{"formula": "GaAl7N8", "sg": "Cm", "case": "Ga 2p core level, reference: gallium, in space group 64", "xc": "r²SCAN", "binding energy relative to the valence band maximum [eV]": 1115.22, "core-level shift [eV]": -1.18, "initial-state component of the XPS chemical shift [eV]": -2.80, "final-state contribution to the CLS [eV]": 1.63}
{"formula": "monoclinic BaVO2(PO4)", "sg": "P2_1/c", "xc": "r²SCAN", "barium 5p occupation number per atom": 5.9, "occupied Ba 5p band center relative to the valence band maximum [eV]": -10.01, "vanadium 3d occupation number per atom": 2.9, "occupied V 3d band center relative to the valence band maximum [eV]": -3.19, "phosphorus 3p occupation number per atom": 1.0, "occupied P 3p band center relative to the valence band maximum [eV]": -4.86}
{"formula": "hexagonal LaZn3P3", "sg": "P6_3/mmc", "xc": "r²SCAN shifted to the HSE06 gap", "n_o(589 nm)": 3.99, "refractive index n_c at 589 nm": 4.68}
{"formula": "tetragonal W2MnRh9", "sg": "P4/mmm", "xc": "r²SCAN", "tungsten 5d occupation number per atom": 4.7, "barycentre of the filled part of the W 5d band referenced to the Fermi energy [eV]": -3.65, "manganese 3d occupation number per atom": 5.5, "barycentre of the filled part of the Mn 3d band referenced to the Fermi energy [eV]": -2.87, "rhodium 4d occupation number per atom": 8.2, "barycentre of the filled part of the Rh 4d band referenced to the Fermi energy [eV]": -3.14}
{"formula": "La2SbO2", "sg": "I4/mmm", "xc": "HSE06", "calculated energy gap [eV]": 0.00, "experiment": "La2SbO2 (anti-ThCr2Si2 type tetragonal, I4/mmm): band gap = 0.17 eV (film, optical absorption)"}
{"formula": "Mg4SnSb", "sg": "P4/mmm", "xc": "PET-OMat-S (machine-learned potential)", "bulk modulus [GPa]": 37}
{"formula": "tetragonal ZrNi2SiGe", "sg": "I4mm", "case": "1/1 superlattice", "xc": "r²SCAN", "mass per unit volume [g cm⁻³]": 7.292, "nearest-neighbor distance averaged over all atoms [Å]": 2.391, "a-axis lattice constant [Å]": 3.790, "c-axis lattice parameter [Å]": 9.809, "mean interatomic distance between silicon and its 5 nearest neighbouring atoms [Å]": 2.262, "mean interatomic distance between germanium and its 5 nearest neighbouring atoms [Å]": 2.334}
{"formula": "tetragonal MgLaGe2", "sg": "P4/mmm", "xc": "optPBE-vdW", "lowest ω_opt(Γ) (< 0 if imaginary) [cm⁻¹]": 49.21}
{"formula": "triclinic C20H10F2N2O2", "sg": "P-1", "case": "S_{F}", "xc": "r²SCAN+rVV10 with HSE06 band edges", "ZPL (h⁺ capture at q = -1) [eV]": 2.04, "structural relaxation energy after a defect of charge -1 captures a hole [eV]": 0.16, "PL band maximum ħω_max for radiative capture of a VBM hole in charge state -1 [eV]": 1.88, "emission linewidth at 300 K for hole capture by the -1 charge state [eV]": 0.21}
{"formula": "tetragonal La2Ag", "sg": "P4/mmm", "xc": "r²SCAN", "mean net atomic charge of La from Bader analysis [e]": 0.67, "mean net atomic charge of Ag from Bader analysis [e]": -1.34}
{"formula": "Cs2NiO2", "sg": "I4/mmm", "xc": "r²SCAN+U+rVV10", "cesium 5p occupation number per atom": 5.9, "occupied Cs 5p band center relative to the valence band maximum [eV]": -7.18, "nickel 3d occupation number per atom": 8.2, "occupied Ni 3d band center relative to the valence band maximum [eV]": -2.35, "oxygen 2p occupation number per atom": 5.2, "occupied O 2p band center relative to the valence band maximum [eV]": -1.30}
{"formula": "double perovskite Sr2CuOsO6", "xc": "r²SCAN", "B/G ratio": 2.66, "longitudinal sound velocity [km s⁻¹]": 5.40, "transverse sound velocity [km s⁻¹]": 2.70, "Debye velocity [km s⁻¹]": 3.03, "Θ_D [K]": 391, "minimum phonon thermal conductivity [W/mK]": 1.1}